Values from experiment

Task: give the experimental result for Rb (bcc, Im-3m, 2 atoms per cell, 293 K).
Answer: unit-cell volume 185.7 Å³

Q: What unit-cell volume has been measured for CS14 (R-3m, hexagonal axes, 45 atoms per cell, diffraction)?
A: 1138 Å³.

Task: give the experimental result for IrTe2 (Pa-3, Z = 4, powder).
Answer: unit-cell volume 266.1 Å³

Q: What unit-cell volume has been measured for VSe2 (CdI2 type (C6), P-3m1, Z = 1)?
A: 59.93 Å³.

Task: give the experimental result for TbB12 (UB12 type, Fm-3m, 52 atoms per cell, X-ray powder diffraction).
Answer: unit-cell volume 423.4 Å³

Task: give the experimental result for Ce2CuSbS5 (Ima2, Z = 4, 200 K, diffraction).
Answer: unit-cell volume 756 Å³

Task: give the experimental result for V (Im-3m, 2 atoms per cell, diffraction).
Answer: unit-cell volume 27.78 Å³

Task: give the experimental result for CuBC4N4 (P-43m, 10 atoms per cell, X-ray diffraction).
Answer: unit-cell volume 160.2 Å³

Task: give the experimental result for Ca2Y(AsO4)(WO4)2 (paraniite-(Y), I41/a, Z = 4, single crystal).
Answer: unit-cell volume 893.4 Å³

Task: give the experimental result for TlErS2 (alpha-NaFeO2 type, R-3m, hexagonal axes, Z = 3).
Answer: unit-cell volume 314.5 Å³

Task: give the experimental result for UO3 (γ, tetragonal, I41/amd, Z = 16, 373 K, neutron powder diffraction).
Answer: unit-cell volume 951.3 Å³

Q: What unit-cell volume has been measured for AlTiCo2 (Fm-3m, Z = 4)?
A: 199.9 Å³.

Q: What unit-cell volume has been measured for YInAg2 (Fm-3m, 16 atoms per cell, diffraction)?
A: 330.5 Å³.

Q: What unit-cell volume has been measured for Ni2Si (NiAs type, P63/mmc, Z = 2)?
A: 61.15 Å³.

Task: give the experimental result for EuNi2P2 (ThCr2Si2 type, I4/mmm, 10 atoms per cell, X-ray diffraction).
Answer: unit-cell volume 146.8 Å³

Task: give the experimental result for BaC2 (CaC2 type, I4/mmm, Z = 2).
Answer: unit-cell volume 136.3 Å³

Task: give the experimental result for SnH16Cl4O8 (C2/c, 116 atoms per cell, 200 K, diffraction).
Answer: unit-cell volume 1385 Å³

Q: What unit-cell volume has been measured for H5C3NO (Pca21, Z = 8, 298 K, diffraction)?
A: 709.2 Å³.

Task: give the experimental result for Zr3Cu4Si6 (I4/mmm, Z = 2, diffraction).
Answer: unit-cell volume 394.3 Å³

Task: give the experimental result for C8H7NO6 (P21/m, 44 atoms per cell, 293 K, diffraction).
Answer: unit-cell volume 439.1 Å³

Task: give the experimental result for FeSe2 (Pnnm, Z = 2, single crystal).
Answer: unit-cell volume 99.63 Å³

Q: What unit-cell volume has been measured for Sr3NaIrO6 (K4CdCl6 type, R-3c, hexagonal axes, 66 atoms per cell)?
A: 932 Å³.

Q: What unit-cell volume has been measured for Ca3Tl2O6 (Pbam, 44 atoms per cell, diffraction)?
A: 619.6 Å³.

Q: What unit-cell volume has been measured for MoS2 (3R, R3m, hexagonal axes, Z = 3)?
A: 158.5 Å³.